Simulation summary

According to r²SCAN, tetragonal intermetallic Mn4NiAl5 (space group P4/mmm, #123) has an energy above the hull (EAH) of 5 meV/atom, a cohesive energy (E_coh) of 3.94 eV atom⁻¹, a DOS(EF) of 0.38 per eV per atom, a band-structure Sommerfeld coefficient γ_band of 9.1 mJ/(mol K²) and a density of 5.12 g cm⁻³.
According to r²SCAN, CaMg2Au8 (space group C2/m) has an energy above the hull (EAH) of 43 meV/atom, a cohesive energy (E_coh) of 3.46 eV atom⁻¹, a DOS(EF) of 0.24 per eV per atom, a band-structure Sommerfeld coefficient γ_band of 6.2 mJ/(mol K²), a density of 13.83 g cm⁻³ and an energy of formation including the spin-orbit interaction of -0.470 eV atom⁻¹.
According to r²SCAN, orthorhombic lanthanum silver nitride (La4AgN) (space group Pmmn, #59) has an energy above the hull (EAH) of 78 meV/atom, a cohesive energy (E_coh) of 4.45 eV atom⁻¹, a DOS(EF) of 0.98 per eV per atom, a band-structure Sommerfeld coefficient γ_band of 13.92 mJ/(mol K²) and a density of 6.00 g cm⁻³.
According to r²SCAN, tetragonal intermetallic MoIr5Ga4 (space group P4/mmm, #123) has an energy above the hull (EAH) of 57 meV/atom, a cohesive energy (E_coh) of 5.66 eV atom⁻¹, a DOS(EF) of 0.33 per eV per atom, a band-structure Sommerfeld coefficient γ_band of 7.9 mJ/(mol K²), a density of 15.81 g cm⁻³ and an energy of formation including the spin-orbit interaction of -0.380 eV atom⁻¹.
At the r²SCAN level, hexagonal intermetallic YbNi2Zn3 (space group P6/mmm, #191) shows an energy above the hull (EAH) of 19 meV/atom, a cohesive energy (E_coh) of 2.97 eV atom⁻¹, a DOS(EF) of 0.63 per eV per atom, a band-structure Sommerfeld coefficient γ_band of 8.94 mJ/(mol K²), a density of 8.96 g cm⁻³ and an energy of formation including the spin-orbit interaction of -0.361 eV atom⁻¹.
According to r²SCAN, FePd6Bi (space group P4/mmm) has an energy above the hull (EAH) of 13 meV/atom, a cohesive energy (E_coh) of 4.13 eV atom⁻¹, a DOS(EF) of 0.39 per eV per atom, a band-structure Sommerfeld coefficient γ_band of 7.28 mJ/(mol K²), a density of 11.86 g cm⁻³ and an energy of formation including the spin-orbit interaction of -0.161 eV atom⁻¹.
At the r²SCAN level, orthorhombic intermetallic Ti2Au8Al (space group Immm, #71) shows an energy above the hull (EAH) of 75 meV/atom, a cohesive energy (E_coh) of 3.96 eV atom⁻¹, a DOS(EF) of 0.48 per eV per atom, a band-structure Sommerfeld coefficient γ_band of 12.5 mJ/(mol K²), a density of 14.89 g cm⁻³ and an energy of formation including the spin-orbit interaction of -0.323 eV atom⁻¹.
At the r2SCAN+rVV10 level, tetragonal neodymium gold antimonide (NdAuSb2) (space group P4/nmm, #129) (remark: 4f levels left out) shows an energy above the hull (EAH) of 34 meV/atom, a DOS(EF) of 0.29 per eV per atom, a band-structure Sommerfeld coefficient γ_band of 2.68 mJ/(mol K²), a density of 9.69 g cm⁻³ and an energy of formation including the spin-orbit interaction of -0.805 eV atom⁻¹.
At the r²SCAN level, orthorhombic intermetallic Ca2Mg5Au3 (space group Cmc21, #36) shows an energy above the hull (EAH) of 34 meV/atom, a cohesive energy (E_coh) of 2.85 eV atom⁻¹, a DOS(EF) of 0.45 per eV per atom, a band-structure Sommerfeld coefficient γ_band of 10.7 mJ/(mol K²), a density of 5.85 g cm⁻³ and an energy of formation including the spin-orbit interaction of -0.567 eV atom⁻¹.
According to r2SCAN+rVV10, tetragonal La2Sc2CBi2 (space group I4/mmm, #139) has an energy above the hull (EAH) of 0.0 meV/atom, a cohesive energy (E_coh) of 5.25 eV atom⁻¹, a DOS(EF) of 0.62 per eV per atom, a band-structure Sommerfeld coefficient γ_band of 10.15 mJ/(mol K²), a density of 7.42 g cm⁻³ and an energy of formation including the spin-orbit interaction of -0.986 eV atom⁻¹.
According to r²SCAN, Ta3Mo2 (space group R-3m) has an energy above the hull (EAH) of 0.0 meV/atom, a cohesive energy (E_coh) of 7.20 eV atom⁻¹, a DOS(EF) of 0.74 per eV per atom, a band-structure Sommerfeld coefficient γ_band of 8.70 mJ/(mol K²), a density of 14.41 g cm⁻³ and an energy of formation including the spin-orbit interaction of -0.182 eV atom⁻¹.
According to r²SCAN, NbBe2 (space group Fd-3m) has an energy above the hull (EAH) of 20 meV/atom, a cohesive energy (E_coh) of 4.89 eV atom⁻¹, a DOS(EF) of 0.46 per eV per atom, a band-structure Sommerfeld coefficient γ_band of 3.27 mJ/(mol K²) and a density of 5.29 g cm⁻³. In experiments on it, the density is 5.279 g/cm³ (X-ray density).
According to r²SCAN, Ni12Sn3Si (space group P4/mmm) has an energy above the hull (EAH) of 13 meV/atom, a cohesive energy (E_coh) of 4.59 eV atom⁻¹, a DOS(EF) of 0.39 per eV per atom, a band-structure Sommerfeld coefficient γ_band of 14.7 mJ/(mol K²), a density of 9.41 g cm⁻³ and an energy of formation including the spin-orbit interaction of -0.197 eV atom⁻¹.
At the r²SCAN level, cubic intermetallic TiCoPdSn (space group F-43m, #216) shows an energy above the hull (EAH) of 97 meV/atom, a cohesive energy (E_coh) of 4.60 eV atom⁻¹, a DOS(EF) of 0.49 per eV per atom, a band-structure Sommerfeld coefficient γ_band of 4.64 mJ/(mol K²), a density of 8.88 g cm⁻³ and an energy of formation including the spin-orbit interaction of -0.403 eV atom⁻¹.
At the r²SCAN level, Y4PdZn (space group F-43m) shows an energy above the hull (EAH) of 24 meV/atom, a cohesive energy (E_coh) of 4.10 eV atom⁻¹, a DOS(EF) of 0.83 per eV per atom, a band-structure Sommerfeld coefficient γ_band of 11.76 mJ/(mol K²) and a density of 5.65 g cm⁻³.
According to r²SCAN, monoclinic intermetallic ScPd8Cu2 (space group C2/m, #12) has an energy above the hull (EAH) of 24 meV/atom, a cohesive energy (E_coh) of 4.41 eV atom⁻¹, a DOS(EF) of 0.61 per eV per atom, a band-structure Sommerfeld coefficient γ_band of 15.9 mJ/(mol K²) and a density of 10.53 g cm⁻³.
At the r²SCAN level, orthorhombic intermetallic Sr2MgIn (space group Cmcm, #63) shows an energy above the hull (EAH) of 0.0 meV/atom, a cohesive energy (E_coh) of 2.29 eV atom⁻¹, a DOS(EF) of 0.50 per eV per atom, a band-structure Sommerfeld coefficient γ_band of 4.68 mJ/(mol K²) and a density of 3.75 g cm⁻³.
According to r²SCAN, tetragonal cerium iron silicide (CeFe9Si4) (space group I4/mcm, #140) has an energy above the hull (EAH) of 19 meV/atom, a cohesive energy (E_coh) of 4.91 eV atom⁻¹, a DOS(EF) of 0.76 per eV per atom, a band-structure Sommerfeld coefficient γ_band of 25.2 mJ/(mol K²) and a density of 6.77 g cm⁻³.
According to r²SCAN, tetragonal strontium ruthenium tin boride (SrRu2Sn2B) (space group P4/mmm, #123) has an energy above the hull (EAH) of 34 meV/atom, a cohesive energy (E_coh) of 4.91 eV atom⁻¹, a DOS(EF) of 0.33 per eV per atom, a band-structure Sommerfeld coefficient γ_band of 4.62 mJ/(mol K²), a density of 7.79 g cm⁻³ and an energy of formation including the spin-orbit interaction of -0.393 eV atom⁻¹.
At the r²SCAN level, tetragonal intermetallic YSn3 (space group I4/mmm, #139) shows an energy above the hull (EAH) of 109 meV/atom, a cohesive energy (E_coh) of 3.85 eV atom⁻¹, a DOS(EF) of 0.57 per eV per atom, a band-structure Sommerfeld coefficient γ_band of 5.36 mJ/(mol K²), a density of 7.06 g cm⁻³ and an energy of formation including the spin-orbit interaction of -0.372 eV atom⁻¹. Experimentally, YSn3 (Pm-3m) has a formation enthalpy of -209.2 kJ/mol (calorimetry).
At the r²SCAN level, hexagonal intermetallic DyCuIn (space group P-62m, #189) shows an energy above the hull (EAH) of 0.0 meV/atom, a DOS(EF) of 0.36 per eV per atom, a band-structure Sommerfeld coefficient γ_band of 2.58 mJ/(mol K²) and a density of 9.12 g cm⁻³.
According to r2SCAN+rVV10, YSb4Te7 (space group P-3m1) has an energy above the hull (EAH) of 74 meV/atom, a cohesive energy (E_coh) of 3.13 eV atom⁻¹, a DOS(EF) of 0.36 per eV per atom, a band-structure Sommerfeld coefficient γ_band of 10.2 mJ/(mol K²), a density of 6.19 g cm⁻³ and an energy of formation including the spin-orbit interaction of -0.373 eV atom⁻¹.
According to r²SCAN, tetragonal HfZrPd2Cu2In2 (space group P-4m2, #115) has an energy above the hull (EAH) of 3 meV/atom, a cohesive energy (E_coh) of 4.61 eV atom⁻¹, a DOS(EF) of 0.36 per eV per atom, a band-structure Sommerfeld coefficient γ_band of 6.80 mJ/(mol K²), a density of 10.27 g cm⁻³ and an energy of formation including the spin-orbit interaction of -0.508 eV atom⁻¹.
According to r²SCAN, orthorhombic intermetallic VIr (space group Cmcm, #63) has an energy above the hull (EAH) of 12 meV/atom, a cohesive energy (E_coh) of 6.49 eV atom⁻¹, a DOS(EF) of 0.34 per eV per atom, a band-structure Sommerfeld coefficient γ_band of 1.60 mJ/(mol K²), a density of 14.77 g cm⁻³ and an energy of formation including the spin-orbit interaction of -0.589 eV atom⁻¹.
According to r²SCAN, tetragonal intermetallic MoMnRh2 (space group I4/mmm, #139) has an energy above the hull (EAH) of 62 meV/atom, a cohesive energy (E_coh) of 5.18 eV atom⁻¹, a DOS(EF) of 0.80 per eV per atom, a band-structure Sommerfeld coefficient γ_band of 7.56 mJ/(mol K²) and a density of 10.49 g cm⁻³.
At the r²SCAN level, tetragonal intermetallic Mg5PdSn (space group P4/mmm, #123) shows an energy above the hull (EAH) of 99 meV/atom, a cohesive energy (E_coh) of 2.53 eV atom⁻¹, a DOS(EF) of 0.30 per eV per atom, a band-structure Sommerfeld coefficient γ_band of 5.04 mJ/(mol K²), a density of 3.84 g cm⁻³ and an energy of formation including the spin-orbit interaction of -0.251 eV atom⁻¹.
At the r²SCAN level, tetragonal SrRu2GeP (space group I4mm, #107) shows an energy above the hull (EAH) of 0.0 meV/atom, a cohesive energy (E_coh) of 5.14 eV atom⁻¹, a DOS(EF) of 0.42 per eV per atom, a band-structure Sommerfeld coefficient γ_band of 5.00 mJ/(mol K²) and a density of 7.08 g cm⁻³.
According to r²SCAN, ZrWCr (space group Imma) has an energy above the hull (EAH) of 93 meV/atom, a cohesive energy (E_coh) of 5.69 eV atom⁻¹, a DOS(EF) of 0.52 per eV per atom, a band-structure Sommerfeld coefficient γ_band of 3.66 mJ/(mol K²), a density of 10.57 g cm⁻³ and an energy of formation including the spin-orbit interaction of 0.033 eV atom⁻¹.
According to r²SCAN, Sc2Cr2Ge2C (space group I4/mmm) has an energy above the hull (EAH) of 0.0 meV/atom, a cohesive energy (E_coh) of 4.90 eV atom⁻¹, a DOS(EF) of 0.57 per eV per atom, a band-structure Sommerfeld coefficient γ_band of 9.45 mJ/(mol K²) and a density of 5.32 g cm⁻³.
At the r²SCAN level, Sc10Si3As3 (space group P-62m) shows an energy above the hull (EAH) of 0.0 meV/atom, a cohesive energy (E_coh) of 4.96 eV atom⁻¹, a DOS(EF) of 0.63 per eV per atom, a band-structure Sommerfeld coefficient γ_band of 23.7 mJ/(mol K²) and a density of 4.04 g cm⁻³.
At the r²SCAN level, orthorhombic intermetallic Zr5Co2In4 (space group Pbam, #55) shows an energy above the hull (EAH) of 0.0 meV/atom, a cohesive energy (E_coh) of 4.75 eV atom⁻¹, a DOS(EF) of 0.31 per eV per atom, a band-structure Sommerfeld coefficient γ_band of 8.1 mJ/(mol K²) and a density of 7.89 g cm⁻³.
At the r²SCAN level, MgZn2Al2 (space group I4/mmm) shows an energy above the hull (EAH) of 75 meV/atom, a cohesive energy (E_coh) of 2.39 eV atom⁻¹, a DOS(EF) of 0.24 per eV per atom, a band-structure Sommerfeld coefficient γ_band of 2.85 mJ/(mol K²) and a density of 3.96 g cm⁻³.